Computed values

Task: estimate the r2SCAN+U result for O3 Ra1 V1 in P63/mmc, #194.
Answer: net magnetic moment μ 0.00 μB/atom

Task: estimate the r2SCAN, of the electrons alone, at long wavelengths result for Ba1 Ga2 Te4 in Cccm, #66.
Answer: birefringence Δn 0.402 and refraction index 2.749

Q: What does DFT (PBEsol) give for beta-Sn in I41/amd, #141 (P = 2 GPa)?
A: The basal-plane ρe-ph at room temperature is 7.373 μΩ·cm, the ρph(300 K) along c is 11.61 μΩ·cm, the electron-phonon coupling parameter is 0.690 and the mean free path of electrons at room temperature is 10.62 nm.
In the lab, Sn (I41/amd) at ambient pressure shows an electron–phonon coupling constant of 0.72 (inversion of superconducting tunnelling spectra). In the lab, Sn (tetragonal, I41/amd) at ambient pressure shows a resistivity of 13.3 μΩ cm (along c, 298 K). In the lab, Sn (β, I41/amd) at ambient pressure shows a resistivity of 9.9 μΩ cm (single crystal, in the basal plane, 298 K).

Task: estimate the DFT (r2SCAN) result for Ba5 O28 Rb4 W7 in P2, #3.
Answer: optical permittivity ε_opt 2.91, frequency of the softest optical mode at the Brillouin-zone center 18 cm⁻¹ and maximum phonon frequency ω_max at Γ (with NAC) 964 cm⁻¹

Task: estimate the DFT (PBEsol) result for rock-salt ZrN.
Answer: electron-phonon coupling parameter 0.691 and mean free path of electrons at room temperature 6.098 nm
Experimentally, it has an electron–phonon coupling constant of 0.6266 (by McMillan's formula).

Q: What does DFT (r2SCAN) give for Be2 P2 Zn1 in P-3m1, #164?
A: The net magnetic moment μ is 0.00 μB/atom.

Q: What does SevenNet-l3i5 (machine-learned potential) give for Rh1 Ru3 in Pmmn, #59?
A: The compression modulus is 285 GPa.

Q: What does DFT (PBEsol) give for the (110) facet of thortveitite-type Cd2As2O7 (d_slab = 11.1 Å)?
A: The surface electron affinity is 5.58 eV.

Task: estimate the DFT (r2SCAN) result for Ga1 Ta7 in Im-3m, #229.
Answer: atomic volume 17.6 Å3/atom

Q: What does DFT (r2SCAN) give for LiNi2Al in Fm-3m?
A: The G is 62 GPa and the modulus of elasticity is 161 GPa.

Task: estimate the r2SCAN+U result for Ca1 Fe1 O3 in R-3c, #167.
Answer: calculated density 4.46 g/cm³ and DOS at the Fermi level 0.11 per eV per atom

Task: estimate the VASP (PBEsol) result for Be/Te co-doped AlAs (Be: 10^19.12 cm⁻³, Te: 10^19.1 cm⁻³, growth temperature: 900 °C, anion share: 0.1).
Answer: log10 p (cm^-3) 17.58, log₁₀ of the solute saturation concentration in cm⁻³ 19.38 and supersaturation in energy terms -0.172 eV

Q: What does DFT (PBE) give for Al4 C5 Hf2 in R-3m, #166?
A: The formation energy per atom is -0.38 eV atom⁻¹.

Task: estimate the DFT (PBE) result for Al2 In1 N3 in P3m1, #156 (+2% uniaxial strain parallel to [11-20]).
Answer: lowest optical phonon frequency at Γ (imaginary shown as negative) 106.0 cm⁻¹

Task: estimate the DFT (r2SCAN) result for Ge2 Lu1 Rh2 in I4/mmm, #139.
Answer: calculated density 10.28 g/cm³, energy relative to competing phases 25 meV atom⁻¹, cohesive energy 5.47 eV atom⁻¹ and DOS at the Fermi level 0.45 per eV per atom

Q: What does DFT (r2SCAN) give for inverse perovskite LiSrH3 in Pm-3m, #221?
A: The calculated density is 2.96 g/cm³, the energy relative to competing phases is -23 meV atom⁻¹ and the cohesive energy is 2.68 eV atom⁻¹.
In experiments on it, the density is 2.877 g/cm³ (perovskite, X-ray powder diffraction).

Task: estimate the r2SCAN+rVV10 result for brucite MgH2O2 in P-3m1, #164 (under biaxial strain of +3% in the (0001) plane).
Answer: theoretical minimum vertical band gap 5.038 eV

Task: estimate the DFT (PBEsol) result for Nb1 W3 in R-3m, #166.
Answer: atomic volume 16.0 Å3/atom

Task: estimate the DFT (r2SCAN) result for TaBeAs in Pnma.
Answer: calculated density 10.52 g/cm³, energy relative to competing phases 354 meV atom⁻¹, cohesive energy 4.98 eV atom⁻¹ and DOS at the Fermi level 0.17 per eV per atom

Task: estimate the r2SCAN+U result for F5 K2 Ni1 in P212121, #19 (remark: the magnetic order is undecided).
Answer: largest local moment 0.94 μ_B, magnetic polarization J 0.00 T and energy of the lowest non-ferromagnetic order relative to the ferromagnetic state 0.0 meV per magnetic atom

Task: estimate the DFT (PBEsol) result for Co1 Ge1 in Pm-3m, #221.
Answer: polycrystalline longitudinal sound velocity 4.902 km/s, vt (polycrystal) 1.934 km/s and θD from elastic constants 285.2 K
As measured, Co1 Ge1 (P213) has a Debye temperature of 403 K (calorimetric, T^3 term of the low-temperature heat capacity).

Task: estimate the PBE+rVV10L result for C2 Si1 Zr1 in R3m, #160.
Answer: theoretical band gap 0.98 eV

Q: What does MACE-MPA-0 (machine-learned potential) give for Ta1 Ti1 W2 in P4mm, #99?
A: The lowest optical phonon frequency at Γ (imaginary shown as negative) is 111.2 cm⁻¹.

Task: estimate the DFT (r2SCAN) result for O7 Sr2 Ta2 in Cmc21, #36.
Answer: calculated density 7.00 g/cm³, energy relative to competing phases -11 meV atom⁻¹ and cohesive energy 6.91 eV atom⁻¹